Computed values

Sc2CuGa in Fm-3m | r²SCAN | L* 74 | CIE a* -2 | CIELAB b* 6 | chroma (C*ab) 7
Pd3TaTeSe7 in Pm | r2SCAN+D3(BJ) | shortest Pd nearest-neighbour distance 2.483 Å
BiSiTe3 in P-31m | r2SCAN+rVV10 | electron occupation of the 6s subshell per bismuth atom 2.0 | occupied Bi 6s band centre relative to the VBM -10.89 eV | electron occupation of the 6p subshell per bismuth atom 2.6 | electron occupation of the 3p subshell per silicon atom 2.6 | electron occupation of the 5s subshell per tellurium atom 1.8 | occupied Te 5s band centre relative to the VBM -11.02 eV
Y2Ti4Cu3N3 in C2/c | r²SCAN | average Bader volume of Y 14.5 Å3 | average Bader volume of Ti 10.1 Å3 | average Bader volume of Cu 19.6 Å3 | average Bader volume of N 12.3 Å3
TlVHCl6 in P1 | r2SCAN with spin–orbit coupling | m_orb(V) for M ∥ [1 −0.95 0.13] -0.011 μ_B | m_orb(V) for M ∥ [−0.37 0.27 1] -0.022 μ_B
NaLiHgO2 in P3m1 | r²SCAN | in-plane electron effective mass m*ab 0.22 m_e | electron effective mass along c 0.21 m_e
LaInTeO6 (10-10) in P312, In-terminated, with 2 O beneath, from the bulk band edges | HSE06 | CBM depth below vacuum 2.6 eV
Na2ErYS4 in P2/m | HSE06 (remark: 4f levels left out) | computed Eg 3.2 eV
Pd5As2Se8 in C2/c, temperature: 600, bands: hse06, doping: 19 | Boltzmann transport with scattering in proportion to the density of states (r2SCAN's bands fitted to HSE06's, with spin-orbit coupling) | Seebeck coefficient α at 600 K for 10¹⁹ cm⁻³ electron doping with relaxation time τ ∝ 1/DOS -389 uV/K | thermoelectric power for 10¹⁹ holes/cm³ at 600 K in the DOS scattering model 486 uV/K
IrSn2 in P42/mnm | HSE12 | volume per atom 24 Å^3/atom; vs experiment: IrSn2 (Fm-3m): volume = 21.22 Å³/atom (diffraction)
MgTa4Pt5 in P4/mmm | r²SCAN | average Bader volume of Mg 5.2 Å3 | average Bader volume of Ta 13.4 Å3 | average Bader volume of Pt 20.2 Å3
CsIO3 (caesium iodate) in Pmn21 | r²SCAN | elastic constant C44 15.8 GPa | elastic constant C55 11.4 GPa | elastic constant C66 18.5 GPa
C13H13NO6 in P-1 | r2SCAN+rVV10 | m*_DOS (electrons) 9.1 m_e | CB effective density of states at 300 K 6.9e+20 cm⁻³ | energy distance from the lowest conduction band to the next 0.08 eV | effective hole mass 3.9 m_e | DOS effective mass m*_DOS (holes) 3.9 m_e | effective density of states at the valence band edge at 300 K 1.9e+20 cm⁻³
NaCaCu2H6 in P4/mmm | r²SCAN | ρph(300 K) along the best-conducting direction (r2SCAN, SOC-corrected where applicable) 8.88 μΩ·cm
Ca2HfTiO6 in P21/c | r²SCAN | volume per atom 12 Å^3/atom
SrIrSn2 in P21/m | r²SCAN | D(EF) with spin-orbit interaction 0.50 per eV per atom